compound & symmetry & functional & result & expt. \\
\hline
B4 MgO & - & PET-OMAD-S (machine-learned potential) & shear modulus (Hill average) 41.49 GPa; Young's modulus (Hill average) 111.1 GPa; highest zone-centre vibration of the computed cell 538.9 cm⁻¹; Poisson's ratio (Hill average) 0.339; longitudinal speed of sound in a polycrystal 7.778 km/s; transverse speed of sound in a polycrystal 3.841 km/s & MgO (Fm-3m): shear modulus 128 GPa (recommended reference value G0, fully dense), transverse speed of sound 6.05 km/s (Voigt-Reuss-Hill average of measured elastic constants); MgO (cubic, Fm-3m): Poisson's ratio 0.18; MgO (phase not stated): Young's modulus 316 GPa (ceramic, 298 K, dense, single-phase); MgO (rock salt, Fm-3m): longitudinal speed of sound 9.709 km/s (293 K, Hill average of single-crystal constants, resonance) \\
AgAl$_5$ & P2/m & EAM (force field) & shear modulus (Hill average) 27.10 GPa; Young's modulus (Hill average) 73.95 GPa; Poisson's ratio (Hill average) 0.364; longitudinal speed of sound in a polycrystal 5.608 km/s; transverse speed of sound in a polycrystal 2.591 km/s; elastic Debye temperature 340.4 K & - \\
wurtzite HgSe & P6$_3$mc & GGA-PBE & shear modulus (Hill average) 13.31 GPa; Young's modulus (Hill average) 36.16 GPa; elastic constant C11 61.67 GPa; elastic constant C12 36.96 GPa; elastic constant C13 28.24 GPa; elastic constant C33 71.39 GPa & HgSe (F-43m): shear modulus 14.8 GPa (isotropic average of measured elastic constants) \\
In6GaSbAs6 & R3m & PET-OMat-S (machine-learned potential) & shear modulus (Hill average) 25.92 GPa; Young's modulus (Hill average) 65.90 GPa; elastic constant C11 88.11 GPa; elastic constant C12 30.96 GPa; elastic constant C13 25.00 GPa; elastic constant C33 93.83 GPa & - \\